Calculated properties

crystal & space group & theory & result & expt. \\
\hline
C14 VBe$_2$ & - & r²SCAN & stiffness matrix element C$_{11}$ 341 GPa; stiffness matrix element C$_{12}$ 72.9 GPa; stiffness matrix element C$_{13}$ 67.2 GPa; stiffness matrix element C$_{33}$ 299 GPa; stiffness matrix element C$_{44}$ 142 GPa & - \\
CuTeSe$_4$ & P2/c & r2SCAN+rVV10 & stiffness matrix element C$_{46}$ -0.1 GPa & - \\
La2Y2Co & C2/m & r²SCAN & stiffness matrix element C$_{44}$ 21.3 GPa; stiffness matrix element C$_{55}$ 9.0 GPa; stiffness matrix element C$_{66}$ 9.6 GPa; stiffness matrix element C$_{15}$ 1.4 GPa; stiffness matrix element C$_{25}$ 8.7 GPa; stiffness matrix element C$_{35}$ 0.3 GPa & - \\
GeSe & R-3m & r2SCAN+rVV10 & stiffness matrix element C$_{11}$ 121 GPa; stiffness matrix element C$_{12}$ 30.3 GPa; stiffness matrix element C$_{13}$ 11.4 GPa; stiffness matrix element C$_{33}$ 26.6 GPa; stiffness matrix element C$_{44}$ 10.6 GPa; stiffness matrix element C$_{14}$ 5.1 GPa & - \\
La$_3$Mg$_7$Ir$_4$ & C2/m & r²SCAN & stiffness matrix element C$_{11}$ 110 GPa; stiffness matrix element C$_{12}$ 72.6 GPa; stiffness matrix element C$_{13}$ 40.4 GPa; stiffness matrix element C$_{22}$ 119 GPa; stiffness matrix element C$_{23}$ 59.3 GPa; stiffness matrix element C$_{33}$ 116 GPa & - \\
C9H9Cl3 & P-1 & r2SCAN+rVV10 & stiffness matrix element C$_{11}$ 19.2 GPa; stiffness matrix element C$_{12}$ 2.5 GPa; stiffness matrix element C$_{13}$ 8.7 GPa; stiffness matrix element C$_{22}$ 39.6 GPa; stiffness matrix element C$_{23}$ 7.4 GPa; stiffness matrix element C$_{33}$ 28.5 GPa & - \\
Ba$_2$Pt$_2$Cu & Immm & r²SCAN & stiffness matrix element C$_{11}$ 108 GPa; stiffness matrix element C$_{12}$ 51.9 GPa; stiffness matrix element C$_{13}$ 42.8 GPa; stiffness matrix element C$_{22}$ 95.8 GPa; stiffness matrix element C$_{23}$ 38.5 GPa; stiffness matrix element C$_{33}$ 93.4 GPa & - \\
TiMo$_4$Al & C2/m & r²SCAN & stiffness matrix element C$_{46}$ -20.1 GPa & - \\
C$_6$H$_3$F$_3$ & C2/c & r2SCAN+rVV10 & stiffness matrix element C$_{11}$ 18.5 GPa; stiffness matrix element C$_{12}$ 15.9 GPa; stiffness matrix element C$_{13}$ 6.5 GPa; stiffness matrix element C$_{22}$ 24.1 GPa; stiffness matrix element C$_{23}$ 1.3 GPa; stiffness matrix element C$_{33}$ 18.4 GPa & - \\
zinc-blende GaSb & F-43m & r2SCAN+rVV10 & stiffness matrix element C$_{11}$ 88.6 GPa; stiffness matrix element C$_{12}$ 39.6 GPa; stiffness matrix element C$_{44}$ 44.2 GPa & C11 = 88.3 GPa (300 K), C12 = 40.3 GPa (at 298 K, from ultrasonic wave velocities), C44 = 42.8 GPa (single crystal, 302 K) \\
MnV4O12 & P1 & r2SCAN+U & stiffness matrix element C$_{45}$ -0.2 GPa; stiffness matrix element C$_{46}$ -2.8 GPa; stiffness matrix element C$_{56}$ -15.3 GPa & - \\
HfZr$_2$Ni$_4$Sb$_4$ & I$\bar{4}$2m & r²SCAN & stiffness matrix element C$_{11}$ 223 GPa; stiffness matrix element C$_{12}$ 68.6 GPa; stiffness matrix element C$_{13}$ 67.7 GPa; stiffness matrix element C$_{33}$ 215 GPa; stiffness matrix element C$_{44}$ 63.4 GPa; stiffness matrix element C$_{66}$ 69.9 GPa & - \\